Computed values

r²SCAN + SOC predicts that RbCdAsO4 (No. 148) has a spin-orbit-induced spin splitting in the valence band of 0.00 meV, a linear-in-k valence-band spin-splitting parameter of 0.00 eV Å, a conduction-electron spin splitting of 0.00 meV and a conduction-band spin-splitting coefficient α of 0.00 eV Å.

r²SCAN+rVV10 gives K2NiAs2 (potassium nickel arsenide) (No. 63) (remark: without LO-TO splitting) a highest phonon wavenumber at q = 0 (without LO–TO splitting) of 334 cm-1.

Boltzmann equation in r²SCAN predicts that γ-Y2Si2O7 (temperature: 300) has an avg. lattice thermal conductivity (LTC) at 300 K with the r2SCAN meta-GGA of 5.7 W/(m K), a lattice thermal conductivity along the least conductive direction at 300 K (BTE, r2SCAN) of 5.34 W/(m K), a r2SCAN Boltzmann-transport lattice thermal conductivity anisotropy (highest/lowest direction) at 300 K of 1.16, a mean ratio of phonon line width to phonon frequency at 300 K (DFT-BTE, r2SCAN) of 1.80 % and a ratio of coherence conductivity κc to total lattice thermal conductivity κL at 300 K (BTE with the r2SCAN functional) of 6.67 %. Experimentally, Y2Si2O7 (C2/m) has a thermal conductivity of 6.3 W/(m K) (polycrystal, 295 K, steady-state thermoreflectance).

r²SCAN + SOC predicts that the Mn-Fe-Ni compound MnFeNi6 (No. 123) has a MAE/V of -0.059 MJ/m³, a magnetocrystalline energy of -0.0041 meV per magnetic atom and a magnetic polarization J (spin only) of 1.44 T.

r2SCAN predicts that Hf2Pd2Ag2InAl (P-4m2) has a shortest Hf–Pd bond length of 2.77 Å, a shortest Pd–Al bond length of 2.77 Å, a shortest Hf–Ag bond length of 2.79 Å and a shortest Ag–In bond length of 2.88 Å.

optB88-vdW gives the Au-Sn compound AuSn (No. 139) a calculated Eg of 0.00 eV. Measurements on AuSn (B8_1, P63/mmc) find a band gap of 0 eV (a metal, no gap).

r²SCAN+rVV10 predicts that Ag3TiSe4 (silver titanium selenide) (No. 215) has a C11 of 43.7 GPa, a C12 of 14.2 GPa and a C44 of 2.4 GPa.

r²SCAN+U predicts that Fe7O2F14 (No. 2) has an n-type DOS effective mass of 22 mₑ, an effective density of states for electrons at T = 300 K of 2.6e+21 per cm³, an energy separation to the next conduction band of the same spin of 0.09 eV, an energy of the opposite-spin conduction band minimum above the CBM of 0.24 eV, a hole DOS effective mass of 14 mₑ and an effective density of states in the valence band at 300 K of 1.3e+21 per cm³.

r2SCAN predicts that the Zr-Rh-Pd-Al compound Zr3Rh2PdAl3 (No. 189) has a C11 of 233 GPa, a C12 of 99.9 GPa, a C13 of 138 GPa, a C33 of 181 GPa and a C44 of 84.5 GPa.

PBEsol predicts that Ba2Sr2P2O (I4/mmm) has a wavenumber of the lowest-lying optical phonon at the Brillouin zone centre (negative if imaginary) of 45.95 cm-1.

r2SCAN predicts that Hf5SnSb2 (hafnium tin antimonide) (No. 140) has a tin electric field gradient (Vzz) of 12.7 ×10²¹ V/m², a Sn quadrupolar asymmetry parameter ηQ of 0.00, an antimony electric field gradient (Vzz) of 15.6 ×10²¹ V/m², a Sb quadrupolar asymmetry parameter ηQ of 0.39, a Sb NQCC (absolute value) of 205 MHz and a maximum antimony nuclear quadrupole resonance (NQR) frequency of 59.9 MHz.

r²SCAN shifted to the HSE06 gap gives defect-spinel Al2S3 a n∞ of 2.36, an ion-clamped dielectric constant of 5.58, a refractive index n (λ = 589 nm) of 2.45, a Δn(λ → ∞) of 0.009, a birefringence at 589 nm of 0.011 and a lowest photon energy with direct absorption coefficient α_dir ≥ 1 μm⁻¹ of 3.95 eV.